First-principles data

Within r²SCAN, Pt3CuGa (C2/c) is found to have a Fermi-level DOS projected onto Pt 5d orbitals (per eV per Pt atom) of 0.44, a Fermi-level DOS projected onto Cu 3d orbitals (per eV per Cu atom) of 0.18, a Fermi-level DOS projected onto Ga 4s orbitals (per eV per Ga atom) of 0.067 and a Fermi-level DOS projected onto Ga 4p orbitals (per eV per Ga atom) of 0.21.
In on O-terminated diamond(001) was studied in r²SCAN with HSE06 band edges (remark: this method failed its lab check), where its n-type SBH equals 3.43 eV and its p-type SBH equals 1.86 eV.
Tb_Na in KNa2P3O9 (P-1) (on the 2i (0.23, 0.93, 0.83) site) was studied in DD-RSH-CAM (remark: further charges may be stable; 4f levels left out), where its E(2+/+) - E_VBM equals 7.62 eV and its E_CBM - E(2+/+) equals 2.75 eV.
Within r²SCAN+rVV10, C4H4CoN2O6V2 (C2/c) is found to have a shear modulus of 28.4 GPa, an elastic modulus of 72.6 GPa, a ν of 0.28, a volumetric mass density of 2.77 g/cm^3, a B of 50.2 GPa and a universal anisotropic index of 0.67.
In experiments on unstrained LaTaO4 (Pbca), the volume is 13.66 Å³/atom (diffraction). lanthanum orthotantalate (Pbca) (+2.4% (001) biaxial strain) was studied in PET-OMAD-S (machine-learned potential) (remark: doubtful), where its cell volume per atom equals 14.3 Å3/atom.
tetragonal Ca4Sb2O(001)/orthorhombic TlF3(010) was studied in r²SCAN+rVV10, where its work of separation (WoS) equals 3.53 J m⁻² and its minimum interfacial distance equals 2.08 Å.
Within HSE06, K2Ca2BiAs (P4mm) (+0.75% (001) biaxial strain) is found to have a theoretical E_gap of 1.63 eV.
C9H8INO2S (P-1) (at 3 GPa) was studied in r²SCAN50+SOC, where its theoretical lowest direct band-gap energy E_dir equals 5.944 eV.
BaPd3Ga (Cm) was studied in r²SCAN, where its average QTAIM atomic volume of Ba equals 24.4 Å³, its average QTAIM atomic volume of Pd equals 21.1 Å³ and its average QTAIM atomic volume of Ga equals 15.0 Å³.
Within r²SCAN+rVV10, amorphous Si37Sb20Te43 (remark: a learned potential made the glass) is found to have a harmonic heat capacity at 500 K of 0.269 J/g·K and a harmonic heat capacity at 600 K of 0.272 J/g·K.
HfFe4Cu (F-43m) was studied in r²SCAN, where its DOS(EF) equals 0.38 per eV per atom.
Co3Pt (I4/mmm) was studied in r²SCAN, where its N(EF) with SOC equals 0.86 per eV per atom and its cohesive energy including spin-orbit coupling equals 4.83 eV per atom.
Mg2Ta2O7 (C2/m) was studied in SCAN+rVV10, where its cell volume per atom equals 13.3 Å3/atom.
Within r²SCAN, CaMgAg2 (P4/mmm) is found to have a ħω_p (intraband, unscreened) of 6.57 eV, a lowest-energy plasmon of 9.57 eV, a quasi-static Q_LSPR (−ε1/ε2) at 633 nm of 1.4, a percentage of solar radiation absorbed by an opaque slab of 21 %, a visible light transmittance of a 10 nm film of 34 % and a hyperbolic spectral bandwidth Δ(ħω) of 0.00 eV.
Cu3In2AlO6 (C2/m) was studied in GGA-PBEsol (remark: doubtful), where its low-frequency dielectric constant equals 9.2.
Within r²SCAN+rVV10, Fm-3m Au(111) on P-3m1 CaMg2N2(0001) (remark: this method failed a lab check: work of separation) is found to have a work of separation (WoS) of 1.35 J m⁻².
Within GGA-PBEsol, ScAgCuIn (F-43m) is found to have a formation energy from the elements of -0.33 eV per atom.
Within r²SCAN, Ag7Au2In2 (C2/m) is found to have an ε′(633 nm) of -20 and an Im(ε) at 633 nm of 8.5.
Ge on Si's site in beta-Si3N4 (P63/m) (in the growth that favours it most) was studied in r²SCAN with HSE06 band edges, where its E_form (EF at midgap) equals 1.20 eV.
Within r²SCAN+rVV10 with HSE06 band edges, CaI2 on MgAl2S4 (remark: this method failed a lab check: barrier for holes) is found to have a band offset VBM(MgAl2S4) − VBM(CaI2) of 1.14 eV.
ZnGaAlTeSe3 (P1) was studied in r²SCAN and r²SCAN+rVV10, where its low-frequency dielectric constant equals 9.5.
Holes in NaAl(CO3)(OH)2 (Imma) was studied in HSE06 + SOC (remark: The holes are so heavy that they may hop rather than move in bands, which the calculation assumes), where its maximum PF/τ at 300 K equals 10 ×10¹⁰ W/(m K² s), its maximum PF/τ at 600 K equals 12 ×10¹⁰ W/(m K² s) and its maximum PF/τ at 900 K equals 10 ×10¹⁰ W/(m K² s).
Hf4Ir3Cu (I4/mmm) was studied in r²SCAN, where its reflectance dip wavelength equals 410 nm and its reflectivity at the dip wavelength equals 33 %.
N_i in amorphous Al42.86N14.29O42.86 (⟨…⟩ over sites) was studied in HSE06 (remark: this method missed its lab check in oxides; a learned potential made the glass; often inside a band), where its unrelaxed charge transition level from E_VBM, -2 → -3 in the -2 geometry equals 4.57 eV and its vertical transition level (-2 → -3), depth below the conduction band minimum equals 0.00 eV.
Within r²SCAN with HSE06 band edges, Li_Mg in magnesium orthotellurate (R-3) is found to have an E(0/-) - E_VBM of 1.73 eV and an E_CBM - E(0/-) of 3.37 eV.
Within r²SCAN+rVV10, SiNOF5 (P1) is found to have a volumetric mass density of 2.46 g/cm^3, a formation energy with respect to competing phases of -30 meV atom⁻¹ and an energy of cohesion of 4.46 eV per atom.
Within r²SCAN+rVV10 shifted to the HSE06 gap, Cs2MgPo2 (Ibam) is found to have a theoretical offset of the absorption onset above the band gap of 0.33 eV, an energy at which direct absorption first reaches 10 per micrometre of 3.34 eV, a direct absorption coefficient at 589 nm of 0.00 per μm and a limiting efficiency of a 0.5-micrometre-thick solar cell based on the direct absorption spectrum of 8.8 %.
Within r²SCAN+rVV10, C7H5IO (P2_1/c) is found to have a distance to the convex hull of 242 meV atom⁻¹, an energy of cohesion of 5.06 eV per atom, a volumetric mass density of 2.32 g/cm^3 and a formation energy per atom including spin-orbit coupling of -0.059 eV per atom.
Within r²SCAN+U, a random alloy of LaV0.25Y0.75O3 (P21/c) is found to have an average magnitude of the local V spin moment (atomic spheres) of 1.54 μ_B.
ScPSe (Pnma) was studied in r²SCAN, where its cell volume per atom equals 18.4 Å3/atom.
EuMnAlIn2 (P4/mmm) was studied in HSE06, where its theoretical E_gap equals 0.00 eV.
Within r²SCAN, Zr3Fe4Ge4 (Immm) is found to have a bare plasma frequency ωpl of 1.81 eV, a r.m.s. Fermi speed of 2.02 ×10⁵ m/s, a ρλ of 32.3 ×10⁻¹⁶ Ω m², a minimum plasma frequency of 1.42 eV, a largest principal plasma frequency of 2.03 eV and a product of resistivity and electron mean free path along the most favourable axis of 24.5 ×10⁻¹⁶ Ω m².